With r²SCAN, we obtain for hexagonal scandium molybdenum arsenide Sc₆MoAs₂ [No. 189] a bulk modulus B of 85 GPa. Calculations on rhombohedral molybdenum sulfide Mo₃S₄ [No. 148] with r²SCAN yield a bulk modulus B of 70 GPa. Calculations on hexagonal scandium telluride Sc₅Te₃ [No. 193] with r²SCAN yield a bulk modulus B of 74 GPa. Calculations on orthorhombic HfZrTiIr intermetallic [No. 44] with r²SCAN yield a bulk modulus B of 142 GPa. With r²SCAN+rVV10, we obtain for C14H10BrNO2 [Cc] a bulk modulus B of 12 GPa. Calculations on AgIn3Sb2Te2 [P-4m2] with vdW-DF-C09 yield a bulk modulus B of 44 GPa. With r²SCAN, we obtain for monoclinic Bi₃SbTe₆ [No. 11] a bulk modulus B of 20 GPa. Measurements on NaSi3BO8 (P-1) find a bulk modulus of 68.7 GPa (triclinic feldspar, B ordered in T1o, high-pressure powder X-ray diffraction). Calculations on triclinic NaSi₃BO₈ [No. 2] with revTPSS yield a bulk modulus B of 66 GPa. With r²SCAN, we obtain for tetragonal zirconium gold arsenide Zr₄AuAs [No. 124] a bulk modulus B of 129 GPa. With r²SCAN, we obtain for trigonal bismuth magnesium iridium oxide BiMgIrO₆ [No. 163] a bulk modulus B of 119 GPa. Calculations on orthorhombic calcium tin germanide Ca₂SnGe [No. 38] with r²SCAN yield a bulk modulus B of 46 GPa. With PET-MAD-S 1.6 (machine-learned potential), we obtain for monoclinic yttrium scandium nitride Y₅ScN₆ [No. 12] a bulk modulus B of 150 GPa. Calculations on tetragonal Mn₂Co₂IrPtGa₂ [No. 115] with r²SCAN yield a bulk modulus B of 188 GPa. Calculations on monoclinic magnesium platinum silicide MgPtSi₂ [No. 11] with r²SCAN yield a bulk modulus B of 119 GPa. Calculations on cubic TiV₂W intermetallic [No. 225] with r²SCAN yield a bulk modulus B of 162 GPa. With r²SCAN, we obtain for orthorhombic Zr₅Mn intermetallic [No. 65] a bulk modulus B of 106 GPa. Calculations on Au3Zn4 [Immm] with r²SCAN yield a bulk modulus B of 123 GPa. With r²SCAN, we obtain for monoclinic Ga₂SeS₂ [No. 9] a bulk modulus B of 37 GPa. In the lab, Ni2GeO4 (Fd-3m) shows a bulk modulus of 203 GPa. With r²SCAN+U, we obtain for orthorhombic Ni₂GeO₄ [No. 74] a bulk modulus B of 191 GPa. Calculations on monoclinic mercury cadmium selenide Hg₂CdSe₃ [No. 9] with r²SCAN+rVV10 yield a bulk modulus B of 54 GPa. With r²SCAN, we obtain for hexagonal nickel cobalt sulfide Ni₂Co₃S₈ [No. 186] a bulk modulus B of 108 GPa. Calculations on tetragonal gold tungsten oxide Au₄WO₅ [No. 79] with r²SCAN+U yield a bulk modulus B of 135 GPa. Calculations on cubic manganese carbide Mn₂₃C₆ [No. 225] with r²SCAN yield a bulk modulus B of 156 GPa. With MACE-MPA-0 (machine-learned potential), we obtain for monoclinic CaCuSbTe₃ [No. 11] (remark: doubtful: it relaxed to a cell whose proportions differ from the given one's by over 8%) a bulk modulus B of 28 GPa.